DFT (r2SCAN) run on tetragonal intermetallic Sc2MgCo2 (space group P4/m, no. 83) finished: formation energy from the elements = -0.11 eV/atom
DFT (r2SCAN) run on tetragonal CaRh2GaGe (calcium rhodium gallium germanide) (space group I4mm, no. 107) finished: C11 = 170 GPa, C12 = 83.2 GPa, C13 = 76.0 GPa, C33 = 150 GPa, C44 = 47.8 GPa, C66 = 78.1 GPa
DFT (r2SCAN) run on cubic intermetallic Mn2NiIn (space group F-43m, no. 216) finished: imaginary part of the interband dielectric function at 0.5 eV = 43, imaginary part of the interband dielectric function at 0.75 eV = 24, imaginary part of the interband dielectric function at 1 eV = 18, imaginary part of the interband dielectric function at 1.25 eV = 30, imaginary part of the interband dielectric function at 1.5 eV = 17, imaginary part of the interband dielectric function at 2 eV = 13
DFT (r2SCAN) run on Bi2O2Se (space group I4/mmm), +1.5% shear strain between [001] and [110] finished: lowest Γ-point phonon frequency excluding acoustic modes (imaginary reported as negative) = 17.10 cm^-1
SevenNet-0 (machine-learned potential) run on Mg2Sc6NO (space group Fm-3m) finished: formation energy from the elements = -1.15 eV/atom
HISS run on monoclinic intermetallic Mn3Pt5 (space group P2/m, no. 10), -1% biaxial strain parallel to (001) finished: density of electronic states g(E) within roughly 0.4 eV on either side of the Fermi level = 0.328 states/eV per atom, largest atomic spin magnetic moment = 4.380 Bohr magnetons
r²SCAN+rVV10 run on orthorhombic TaSe5 (tantalum selenide) (space group Cmcm, no. 63) finished: calculated density = 6.42 g/cm3
r²SCAN+rVV10 run on MnS2 (space group R-3m) (remark: without LO-TO splitting) finished: highest-frequency Γ mode without LO–TO splitting = 386 cm^-1 [experiment: MnS2 (pyrite, Pa-3): highest zone-centre phonon = 480 cm⁻¹ (powder, Raman scattering in diamond anvil cell)]
r²SCAN+rVV10 run on tetragonal Cu2BeSnTe4 (copper beryllium tin telluride) (space group I-4, no. 82), (121) surface (remark: may be polar) finished: specific surface energy = 0.58 J/m2
DFT (r2SCAN) run on wurtzite indium antimonide (space group P6_3mc, no. 186), uniaxially strained by +1.5% along [0001] finished: atomic volume = 35.6 Å³ per atom [experiment: unstrained InSb (F-43m): volume = 34.12 Å³/atom (diffraction)]
r²SCAN+U run on monoclinic KNa2Ni2O4 (potassium sodium nickel oxide) (space group P2_1/c, no. 14) finished: bulk-to-shear modulus ratio = 2.17, P-wave velocity V_P = 5.24 km/s, transverse sound velocity = 2.80 km/s, average sound speed v_avg = 3.13 km/s, Θ_D = 388 K, amorphous limit of the lattice thermal conductivity = 1.0 W m⁻¹ K⁻¹
hybrid DFT (HSE06) run on orthorhombic intermetallic CuPtAl2 (space group Pmmm, no. 47) finished: atomic volume = 13.8 Å³ per atom
r²SCAN + SOC run on TiCrC (space group P-62m) finished: orbital magnetic moment of titanium with spins along c = -0.003 Bohr magnetons, orbital magnetic moment of chromium with spins along c = -0.005 Bohr magnetons, Ti orbital magnetic moment (spin quantization axis along a) = -0.002 Bohr magnetons
DFT (r2SCAN) run on orthorhombic CdMgS2 (cadmium magnesium sulfide) (space group Pmn2_1, no. 31), uniaxially strained by +2.4% along [001] finished: strain-induced change in total energy = 1.331 meV atom⁻¹, uniaxial stress (tension positive) = 0.775 GPa
DFT (r2SCAN) run on monoclinic B3 Be1 Ru1 Tc1 Y2 (space group Pc, no. 7) finished: modulus of rigidity (G) = 111 GPa, Young's modulus = 276 GPa
DFT (r2SCAN) run on tetragonal intermetallic Rh2NbIn (space group P4/mmm, no. 123) finished: density of states at the Fermi energy = 0.58 per eV per atom